DFT results

At the r²SCAN level, β-silicon nitride [#176] (remark: without LO-TO splitting) shows a highest zone-center phonon frequency of 1068 cm⁻¹. In the lab, it shows a highest zone-centre phonon of 1047 cm⁻¹ (Raman).

According to r²SCAN, Ti2Nb6Sn [C2/m] has a colour CIELAB (L*) of 80, a colour CIELAB (a*) of 1, a colour CIELAB (b*) of 3 and a colour CIELAB (C*) of 4.

At the PBEsol+DMFT at 600 K with a fixed double counting level, cobalt(II) telluride (CoTe) [#194] (double counting: fixed, kelvin: 600) shows a magnetic ions' share of the states at the poorer edge of the gap by DMFT, taken as 0 if there is no gap or a wide band sets it of 0.00 % and a mean lasting moment of the Co atoms by DMFT of 0.70 μB.

According to r²SCAN with HSE06 band edges, Nb on Mo's site in Y6MoO12 [R-3] has a unpaired electrons (charge +1) of 0.00, a unpaired electrons (charge 0) of 1 and a unpaired electrons (charge -1) of 0.00.

According to r²SCAN, L12 LaSn3 [Pm-3m] has a density of 7.43 g/cm³, a cohesive energy of 3.99 eV/atom and a states at Fermi level of 0.705 per eV per atom.

At the HSE06 level, HgI$_{6}$NpSn [#149] shows a calculated least direct gap of 0.50 eV.

According to r²SCAN, Al$_{7}$O$_{16}$Sr$_{6}$ [#220] has a nearest neighbours (Al–O) of 1.73 Å and a nearest neighbours (Sr–O) of 2.48 Å.

According to GGA-PBEsol, Ba$_{2}$LaO$_{6}$Ru [#148] ((0001) plane strained biaxially by +1.5%) (remark: not the ground state) has a largest spin moment on one atom of 1.670 μB, an energy relative to the unstrained cell of 4.088 meV/atom and a mean in-plane stress, positive in tension of 2.865 GPa. As measured, unstrained Ba2LaO6Ru (P-1) has an ordered moment of 1.96 μB (powder, for Ru, neutron diffraction).

According to rVV10, rocksalt cadmium(II) sulfide [#225] ((110) plane strained biaxially by -1%) (remark: without LO-TO splitting) has a highest zone-center phonon frequency of 144 cm⁻¹. As measured, CdS (F-43m) has a highest zone-centre phonon of 246 cm⁻¹ (film, 4.1 nm, 100 K, in situ resonant Raman).

According to r²SCAN with HSE06 band edges, Se$_\text{As}$ in Al$_{4}$As$_{4}$CdSe [#160] (lattice site 3a (0 0 0.05), growth environment most favourable for its incorporation) has a formation energy with Fermi level at valence band top (charge +1) of -0.93 eV and a formation energy with Fermi level at valence band top (charge 0) of 1.26 eV.

At the rSCAN level, ordered MgS$_{0.5}$Te$_{0.5}$ [#156] ((0001) plane strained biaxially by +2.25%) shows an energy relative to the unstrained cell of 6.231 meV/atom and a mean in-plane stress, positive in tension of 1.631 GPa.

At the r²SCAN+rVV10 level, Al$_{2}$AsBi [#122] shows a shear modulus of 34.2 GPa, a Young's modulus of 86.4 GPa, a Poisson ratio of 0.26, a density of 5.23 g/cm³, a hydrostatic bulk modulus of 60.2 GPa and a universal anisotropy index of 0.54.

At the r²SCAN level, Ag$_{3}$In$_{2}$Mg$_{4}$ [#12] shows a mean Bader basin volume (Mg) of 7.0 Å³, a mean Bader basin volume (Ag) of 28.4 Å³ and a mean Bader basin volume (In) of 32.2 Å³.

According to r²SCAN+rVV10, GeTe$_{3}$V [#2] has an elastic constant (C45) of 0.1 GPa, an elastic constant (C46) of -4.7 GPa and an elastic constant (C56) of -0.2 GPa.

According to r²SCAN+rVV10, BaBi$_{2}$InZn [#12] has a states at the Fermi level of 0.26 per eV per atom.

According to TASK, ordered TiPdGe$_{0.5}$Si$_{0.5}$ [#160] has a calculated smallest direct gap of 1.504 eV.